DFT results

Compound	Symmetry	Case	Theory	Remark	Result	measured
LuMg3RbSe5	R3m	-	r2SCAN+rVV10	-	atomic volume 27.3 Å³ per atom	-
yellow ITl	-	substitutional Te impurity at the I site	r2SCAN+rVV10, against HSE06's band edges	-	depth of the impurity acceptor level above the top of the valence band 0.77 eV; depth of the defect's deepest level from the nearer band edge 0.77 eV	-
beta-PbO2	P42/mnm	-	GGA-PBEsol	-	lattice constant a 4.999 Å; c-axis lattice parameter 3.413 Å; density ρ 9.315 g/cm³; mean distance to the closest neighbouring atom 2.175 Å; average distance from Pb to its 6 nearest neighbors 2.180 Å	a = 4.93, c = 3.37 Å (rutile), density 9375 kg/m³ (tetragonal, 293 K)
LiMnNaO2	P-4m2	-	r2SCAN meta-GGA	-	heat of formation -1.76 eV per atom	-
ordered Sc0.5Al0.5N	R3m	-1.6% [1-100] uniaxial strain	GGA-PBEsol	-	G_VRH 53.11 GPa; Young's modulus (Voigt–Reuss–Hill average) 144.3 GPa; energy relative to the unstrained structure 2.008 meV atom⁻¹; stress along the uniaxial loading direction (positive for tension) -3.122 GPa; polycrystalline Poisson's ratio ν (Hill average) 0.359	-
CsLuMgS3	Cmcm	-	r2SCAN meta-GGA	-	density ρ 4.28 g/cm³; energy above the lowest-energy combination of other phases 19 meV atom⁻¹; energy of cohesion 4.53 eV per atom	-
CTiZr	R3m	-	DFT-LDA	-	calculated E_gap 0.00 eV	-
Rb2P3	Fmmm	-	HSE06 hybrid DFT	-	calculated E_gap 1.38 eV	-
O8Sn3Zn2	P63mc	neutral Zn vacancy (4-fold site), calculated in a cell of 26 atoms	HSE06 hybrid DFT	-	calculated max. energy gap near E_F 1.569 eV; calculated energy gap between occupied and unoccupied states 1.427 eV; net spin magnetisation per cell 2 μB; highest spin magnetic moment among all atomic sites 0.528 μB	-
FeH6Sr2	Fm-3m	-	r2SCAN with independent particles and r2SCAN's gap, where absorption reaches 1 per μm	by direct transitions alone, 0.61 eV above the indirect gap	E(α = 1 μm⁻¹) 2.47 eV	-
WFeP2	P63/mmc	-	r2SCAN meta-GGA	-	density ρ 9.32 g/cm³; energy above the lowest-energy combination of other phases 25 meV atom⁻¹; energy of cohesion 5.26 eV per atom; total DOS at the Fermi energy 0.33 per eV per atom	-
NaCa2ScS4	Cmmm	-	HSE06 hybrid DFT	-	calculated smallest valence-to-conduction band separation at the same k-point 2.97 eV	-
Cd2SeBr2	R-3m	-	DD-RSH-CAM with spin-orbit coupling	-	offset of the lowest direct gap above the band gap calculated with DD-RSH-CAM 0.21 eV	-
AlB2-type B2Y	-	-	GGA-PBEsol	-	⟨ρλ⟩ (orientational average) 11.24 10⁻¹⁶ Ω m²; ρλ perpendicular to the c-axis 10.19 10⁻¹⁶ Ω m²; out-of-plane (c-axis) ρλ product 14.18 10⁻¹⁶ Ω m²; polycrystalline Poisson's ratio ν (Hill average) 0.145; longitudinal wave velocity of the polycrystalline aggregate 8.654 km s⁻¹; S-wave velocity of the polycrystalline material 5.575 km s⁻¹	-
Ba3P14	P-4m2	-	r2SCAN+rVV10	-	atomic volume 26.4 Å³ per atom	Ba3P14 (P21/c): volume 24.94 Å³/atom (diffraction)
Cu5K4O10	Fmmm	-	r2SCAN meta-GGA	-	density ρ 3.57 g/cm³; energy above the lowest-energy combination of other phases 40 meV atom⁻¹; energy of cohesion 3.72 eV per atom; total DOS at the Fermi energy 0.41 per eV per atom	-